rev-vdW-DF2 run on Cl4 Cs2 Cu1 (Pnma, #62) (remark: in its own antiferromagnetic order) finished: magnetization M = 0.00 μB/atom; vs lab value: Cl4 Cs2 Cu1 (I4/mmm): saturation moment per atom = 0.1457 μB (along c, 2 K, magnetometry)
HSE06 run on Mg3 Sn1 Te4 (P2/c, #13) finished: calculated bandgap energy = 0.79 eV
r2SCAN run on (100) Ba1 O5 Ti2 surface (C2, #5), top layer O, then Ba, from the bulk band edges finished: surface ionisation energy = 6.21 eV
r2SCAN+rVV10 run on Au2 Ba1 Si1 Te4 (I222, #23), at a temperature of 300 K finished: median speed of the phonons responsible for heat conduction along the easiest heat-flow direction = 0.91 km/s, median lifetime of phonons carrying heat along the best-conducting direction = 5.4 ps
PBEsol run on 1T-HfTe₂ (P-3m1, #164) finished: V/N = 28.8 Å^3/atom
HSE06 run on wurtzite GaN, arsenic substitutional on nitrogen neighboring a carbon substitutional on nitrogen finished: association energy for EF = Ev + Eg/2 (positive means attraction) = 0.00 eV, association energy for n-type limit, EF = Ec (positive means attraction) = 0.00 eV, association energy for neutral pair from neutral constituents (positive means attraction) = 0.66 eV
r2SCAN run on Ge1 O6 Sr1 Te1 (P312, #149), self-trapped hole (STH) finished: EST = 0.89 eV, energy level above the valence band maximum = 2.21 eV, energy cost of the lattice distortion = 1.32 eV
r2SCAN+rVV10 run on Ge1 Rh1 Sr1 (P4/nmm, #129) finished: volume-specific absorption cross-section σ_abs/V of a small sphere in H₂O (400–700 nm) = 23 μm²/μm³, volume-specific absorption cross-section σ_abs/V of a small sphere in H₂O (700–1350 nm) = 8.2 μm²/μm³
HSE06 run on Au2 Fr1 K1 (Amm2, #38) finished: calculated bandgap energy = 0.09 eV
r2SCAN run on In6 La2 Sr1 (P6/mmm, #191) finished: unscreened Drude plasma frequency ħω_p = 4.00 eV, lowest principal unscreened plasma frequency = 3.66 eV, lowest bulk plasmon energy = 11.90 eV, localized surface plasmon resonance quality factor −ε1/ε2 at 633 nm = 0.32, percentage of solar radiation absorbed by an opaque slab = 41 %, visible transmittance T_vis at a film thickness of 10 nm = 28 %
HSE06 run on rhombohedral LaAlO3 (R-3c), +4.5% shear strain between [0001] and [11-20] finished: calculated bandgap energy = 4.78 eV; vs lab value: unstrained LaAlO3 (perovskite, R-3c): band gap = 5.6 eV
r2SCAN run on Ca2PdGa6 (C2/m) finished: spectral width of the hyperbolic regime = 0.00 eV, interband ε2 averaged over 800–2500 nm = 44
r2SCAN run on Ga2 La2 Ni4 Y1 (C2/m, #12) finished: imaginary part of the dielectric constant due to interband transitions at 3 eV = 12, imaginary part of the dielectric constant due to interband transitions at 5 eV = 7.0
r2SCAN run on Cu1 Eu1 S2 Sc1 Se1 (Cmcm, #63) finished: hole eff. mass (a direction) = 16 m₀, mh* (∥ b) = 45 m₀
r2SCAN run on Am1 Cs2 O12 Te3 (R-3m, #166) finished: VB1–VB2 splitting in the spin channel of the VBM = 0.00 eV
r2SCAN run on Mg2 Pd1 Sr1 (Cmcm, #63) finished: magnetization M = 0.00 μB/atom
r2SCAN run on Al3 Au4 Ga1 Sr2 (P-4m2, #115) finished: imaginary part of the dielectric constant due to interband transitions at 0.5 eV = 94, imaginary part of the dielectric constant due to interband transitions at 0.75 eV = 63, imaginary part of the dielectric constant due to interband transitions at 1 eV = 39, imaginary part of the dielectric constant due to interband transitions at 1.25 eV = 31, imaginary part of the dielectric constant due to interband transitions at 1.5 eV = 24, imaginary part of the dielectric constant due to interband transitions at 2 eV = 18
HSE06 + spin-orbit coupling run on Mg1 S4 Sc2 (Fd-3m, #227), electrons in the conduction band finished: thermoelectric power at room temperature and a carrier density of 1e+18 cm⁻³ = -415 μV K⁻¹, thermoelectric power at room temperature and a carrier density of 1e+19 cm⁻³ = -225 μV K⁻¹, thermoelectric power at room temperature and a carrier density of 1e+20 cm⁻³ = -89 μV K⁻¹, thermoelectric power at room temperature and a carrier density of 1e+21 cm⁻³ = -45 μV K⁻¹
r2SCAN run on SrCu2Ag3 (P6/mmm) finished: shear modulus of elasticity = 29.2 GPa, Young's modulus E = 78.0 GPa, ν = 0.34, density = 7.72 g/cm3, bulk modulus = 78.5 GPa, universal anisotropy index A^U = 0.05
r2SCAN run on NaHF2 (Pnnm) finished: bulk modulus = 37 GPa
r2SCAN+rVV10 run on Br1 Dy1 H2 O2 (P2₁/m, #11) finished: mdh* = 2.3 m₀, effective density of states in the valence band at room temperature = 9e+19 cm^-3, valence-band separation Ev1 − Ev2 = 0.08 eV
r2SCAN run on Ca1 Ga1 (I4/mmm, #139) finished: electronic density of states at the Fermi level N(EF) = 0.49 per eV per atom
r2SCAN+rVV10 run on Ca5Zn2Bi5 (C2/m) finished: unscreened Drude plasma frequency ħω_p = 2.32 eV, lowest principal unscreened plasma frequency = 1.55 eV, lowest bulk plasmon energy = 11.94 eV, percentage of solar radiation absorbed by an opaque slab = 53 %, visible transmittance T_vis at a film thickness of 10 nm = 24 %, spectral width of the hyperbolic regime = 0.00 eV
PBEsol run on Al7 Ba2 Ir2 Sn1 (P2/m, #10) finished: D(E) averaged from about 0.4 eV below to about 0.4 eV above EF = 0.277 states/eV per atom, G_VRH = 38.71 GPa, E_Hill = 96.78 GPa, Voigt-Reuss-Hill Poisson ratio ν_VRH = 0.250, longitudinal sound velocity vl (polycrystalline) = 4.303 km/s, polycrystalline transverse sound velocity = 2.484 km/s